sellaite (MgF<sub>2</sub>)
functional: r2SCAN meta-GGA
elastic constant C<sub>33</sub>: 208 GPa
elastic constant C<sub>44</sub>: 56.6 GPa
elastic constant C<sub>66</sub>: 102 GPa
expt.: C33 201 GPa (single crystal), C44 56.7 GPa (sellaite, single crystal), C66 97.8 GPa (single crystal, 298 K, ultrasonic pulse)

IrAsTe<sub>4</sub> (#10)
functional: HSE06 hybrid DFT
calculated band-gap energy: 0.00 eV

InY<sub>6</sub>As<sub>2</sub>Se<sub>3</sub> (#12)
functional: r2SCAN+rVV10
mean imaginary dielectric constant ε₂ due to interband transitions at wavelengths of 800 to 2500 nm: 14

Hf5O2N5 (C2/m)
functional: DFT-LDA
shear modulus: 151 GPa
tensile modulus: 381 GPa

trigonal Ge<sub>2</sub>Sb<sub>2</sub>Te<sub>5</sub>(0001)/cubic C(111)
functional: r2SCAN+rVV10
shortest nearest-neighbour distance across the interface: 2.47 Å

CdO (F-43m)
functional: HSE06 hybrid DFT
V/N: 16.3 A^3/atom
expt.: CdO (Fm-3m): volume 12.94 Å³/atom (diffraction)

GaRbO<sub>2</sub> (#122)
functional: N12
formation energy from the elements: -1.83 eV atom⁻¹

AlY<sub>2</sub> (#63)
functional: r2SCAN meta-GGA
principal EFG component V<sub>zz</sub> at the Al site: -0.18 ×10²¹ V/m²
asymmetry parameter of the electric field gradient at Al: 0.35
absolute value of eQV_zz/h at the aluminum nucleus: 0.624 MHz
highest Al NQR frequency: 0.183 MHz

SrBa<sub>2</sub>Ge<sub>2</sub> (#127)
functional: r2SCAN meta-GGA
number of electrons outside the atoms per formula unit: 0.17

VNb<sub>3</sub>TaN<sub>5</sub> (#38), neutral N vacancy defect (site 1 of 5), 50-site supercell
functional: r2SCAN meta-GGA
electronic density of states near the Fermi level (within about 0.4 eV): 0.185 states/eV per atom

ordered Ga<sub>0.5</sub>Al<sub>0.5</sub>Te (#187), at T = 600 K
functional: r2SCAN+rVV10
κ<sub>ph</sub>: 5.8 W/(m K)
κ<sub>L</sub> (isotopically pure): 6.0 W/(m K)
polycrystalline lattice thermal conductivity (100 nm grain size): 3.7 W/(m K)
lattice thermal diffusivity (D<sub>lat</sub>): 4.4 mm²/s
C<sub>V</sub>: 1.32 MJ/(m³ K)
heat-capacity-weighted anharmonic phonon linewidth as a percentage of frequency: 1.6

Zn<sub>7</sub>AuPt<sub>2</sub> (#156)
functional: r2SCAN meta-GGA
formation energy from the elements: -0.31 eV atom⁻¹

GaIr<sub>2</sub>Ni<sub>5</sub>Si<sub>2</sub> (#127), Mössbauer signal from 193Ir nuclei
functional: r2SCAN meta-GGA
Ir Mössbauer isomer shift with respect to iridium metal: -0.73 mm/s

α-MoO<sub>3</sub> (#62), Nb replacing Mo
functional: r2SCAN+rVV10 with HSE06 band edges
remark: further charges may be stable
unpaired electron number in the q = +3 state: 0.00
unpaired electron number in the q = +2 state: 1
unpaired electron number in the q = 0 state: 1
unpaired electron number in the q = -1 state: 0.00

MnAgIO<sub>6</sub> (#149)
functional: r2SCAN meta-GGA
principal EFG component V<sub>zz</sub> at the I site: 3.16 ×10²¹ V/m²
asymmetry parameter of the electric field gradient at I: 0.07
absolute value of eQV_zz/h at the iodine nucleus: 52.6 MHz
highest I NQR frequency: 15.8 MHz
principal EFG component V<sub>zz</sub> at the O site: 12.0 ×10²¹ V/m²
asymmetry parameter of the electric field gradient at O: 0.89

calcite (CaCO<sub>3</sub>)
functional: r2SCAN meta-GGA
hole effective mass in the ab plane: 2.6 m₀
hole eff. mass (c direction): 7.5 m₀

Al<sub>4</sub>Ta<sub>2</sub>Sc (#139)
functional: HSE06 hybrid DFT
formation energy from the elements: -0.42 eV atom⁻¹

Ru<sub>6</sub>WSc<sub>5</sub> (#65)
functional: r2SCAN meta-GGA
principal EFG component V<sub>zz</sub> at the W site: -2.75 ×10²¹ V/m²
asymmetry parameter of the electric field gradient at W: 0.97

MgCsAs (#129)
functional: r2SCAN+rVV10
m<sub>e</sub>*: 0.45 m₀

SnTi<sub>2</sub>MgSrO<sub>8</sub> (#8)
functional: MACE-MPA-0 (machine-learned potential)
softest optical mode frequency at q = 0 (negative if unstable): -104.5 cm-1

TiCs<sub>2</sub>P<sub>2</sub> (#72)
functional: r2SCAN+rVV10
principal EFG component V<sub>zz</sub> at the Cs site: -6.28 ×10²¹ V/m²
asymmetry parameter of the electric field gradient at Cs: 0.37
absolute value of eQV_zz/h at the cesium nucleus: 0.521 MHz
highest Cs NQR frequency: 0.110 MHz
principal EFG component V<sub>zz</sub> at the Ti site: -5.23 ×10²¹ V/m²
asymmetry parameter of the electric field gradient at Ti: 0.02

VS<sub>2</sub> (#166), same cell size and shape as NbS<sub>2</sub>
functional: optB86b-vdW
electronic density of states near the Fermi level (within about 0.2 eV): 0.516 states/eV per atom
mean magnitude of the group velocity on the Fermi surface: 1.866 10⁵ m/s
spin polarization near the Fermi level: 27.08 %
largest single-site spin moment (m<sub>max</sub>): 0.906 μB

ReSm<sub>3</sub>O<sub>7</sub> (#38)
functional: r2SCAN shifted to the HSE06 gap
refractive index along the a axis at 589 nm: 2.38
refractive index n<sub>b</sub> at 589 nm: 1.84
n<sub>c</sub>(589 nm): 2.09

CuPt-ordered In<sub>0.5</sub>Al<sub>0.5</sub>P
functional: GFN1-xTB (tight binding)
softest optical mode frequency at q = 0 (negative if unstable): 51.55 cm-1

TaV<sub>2</sub>MoC<sub>4</sub> (#25)
functional: DFT (PBEsol)
K<sub>0</sub>: 333 GPa

NaTbP2S6 (P-1), at 300 K
functional: r2SCAN meta-GGA
wavenumber below which modes carry 50% of the heat in a polycrystal with 100 nm grains: 36 cm-1
wavenumber below which modes carry 90% of the heat in a polycrystal with 100 nm grains: 159 cm-1

CrLaTeO<sub>6</sub> (#163), at T = 600 K
functional: r2SCAN+U
single-grain lattice thermal conductivity κ<sub>l</sub> (a axis, 100 nm grain): 3.7 W/(m K)
intragranular κ<sub>lat</sub> along the b axis (grain size 100 nm): 3.7 W/(m K)
c-axis κ<sub>ph</sub> within one 100 nm crystallite: 2.6 W/(m K)

InZn<sub>4</sub>Pt<sub>3</sub>La<sub>2</sub> (#115)
functional: r2SCAN meta-GGA
La 5d orbital occupancy per atom: 2.3
centroid of the occupied La 5d PDOS (E<sub>F</sub> = 0): -2.69 eV
La 4f orbital occupancy per atom: 0.2
centroid of the occupied La 4f PDOS (E<sub>F</sub> = 0): -2.00 eV
Pt 5d orbital occupancy per atom: 9.2
centroid of the occupied Pt 5d PDOS (E<sub>F</sub> = 0): -3.32 eV

MgY2Rh2 (Immm)
functional: HSE06 hybrid DFT
calculated band-gap energy: 0.00 eV

ZrVO4 (P2/c), j: 1.2, double counting: following, bands: pbesol, kelvin: 600
functional: PBEsol+DMFT at 600 K with J = 1.2 eV
DMFT magnetic-ion character of the band-edge states (lesser of the two edge values, 0 if there is no gap or a broad band defines it): 0.00 %

Ba4Eu4Zn3PtO15 (P63mc)
functional: HSE06 hybrid DFT
calculated band-gap energy: 1.98 eV

GaRuMg (#47), +0.8% equibiaxial strain in (100)
functional: DFT (PBEsol)
V/N: 18.1 A^3/atom